Calculated properties

Na₂Ag₂GeSn (P6̄m2, no. 187) | SevenNet-l3i5 (machine-learned potential) | E_form: -0.06 eV per atom
Cs₃OsN₃ (P6₃/m, no. 176) | r²SCAN+rVV10 | E_form: -0.30 eV per atom
BaSrIn₂Sn₂H₂ (Pc, no. 7), 2/2 SL | hybrid DFT (HSE06) | E_form: -0.48 eV per atom
CuInGe₂P₄ (P2₁2₁2₁, no. 19) | r²SCAN+rVV10 | E_form: -0.17 eV per atom
full-Heusler Li₂TlBi | DFT (r2SCAN) | E_form: -0.42 eV per atom
perovskite sodium trifluoromanganate | revPBE+D3 | E_form: -2.49 eV per atom
Ca₁.₂₅Sr₀.₇₅SiO₄ (P2₁/c, no. 14), random mixed crystal | DFT (r2SCAN) | E_form: -3.29 eV per atom
Ba₃AuGa (Fmmm, no. 69) | DFT (r2SCAN) | E_form: -0.49 eV per atom
V₅W₄Fe (P4/mmm, no. 123) | DFT (r2SCAN) | E_form: -0.07 eV per atom
Fe8Co2Si (C2/m) | DFT (r2SCAN) | E_form: -0.12 eV per atom
Bi₁₂ZnO₂₀ sillenite | DFT (r2SCAN) | E_form: -1.22 eV per atom
C18H10Cl2O2S2 (P21/c) | r²SCAN+D3(BJ) | E_form: -0.16 eV per atom
Tl₂PtU₃O₁₂ (R3̄m, no. 166) | DFT (r2SCAN) | E_form: -2.40 eV per atom
Cu₂PbTe₃ (Imm2, no. 44) | MS-PBEl (remark: doubtful: it includes the strain energy of another functional's geometry) | E_form: -0.09 eV per atom
Ca₅Ag₂Si₂ (Cmce, no. 64) | DFT (r2SCAN) | E_form: -0.39 eV per atom
TlBiTe2 (R-3m) | vdW-DF-cx | E_form: -0.28 eV per atom
Ba₂SrMnO₆ (Fm3̄m, no. 225) | rMS-RPBEl (remark: doubtful: it includes the strain energy of another functional's geometry) | E_form: -2.01 eV per atom
CdZnO₂ (P3m1, no. 156) | DFT (r2SCAN) | E_form: -1.34 eV per atom
TaCoIrNi (Pmmm) | PET-OMat-S (machine-learned potential) | E_form: -0.44 eV per atom
Ta₂PtSi₂ (Immm, no. 71) | DFT (LDA) (remark: doubtful: it includes the strain energy of another functional's geometry) | E_form: -0.65 eV per atom
YF3 (P63cm) | DFT (r2SCAN) | E_form: -4.46 eV per atom; vs lab value: YF3 (Pnma): formation enthalpy = -1718 kJ/mol (298.15 K, calorimetry)
Cd2HgZnTe4 (Cm) | DFT (LDA) (remark: doubtful: it includes the strain energy of another functional's geometry) | E_form: -0.27 eV per atom
MgRh₂NiC (P4/mmm, no. 123) | DFT (LDA) | E_form: -0.26 eV per atom
Hf₃TaSb (C2/m, no. 12) | DFT (r2SCAN) | E_form: -0.25 eV per atom